Simulation summary

According to GW (G₀W₀@r²SCAN), cotunnite-type barium fluoride has a calculated smallest direct band-gap energy E_g,dir of 10.93 eV, a VBM quasiparticle weight Z of 0.79, a renormalisation factor Z at the conduction-band minimum of 0.88, a calculated SOC-corrected band gap of 10.90 eV and a calculated minimum vertical band gap in the presence of SOC of 10.90 eV. When BaF2 (Fm-3m) is measured, the smallest direct gap is 11.0 eV (far-UV reflectance). When BaF2 (cubic fluorite, Fm-3m) is measured, the band gap is 11.0 eV.
According to r²SCAN+U, BaVOF4 in Fdd2 has a calculated band-gap energy of 2.34 eV.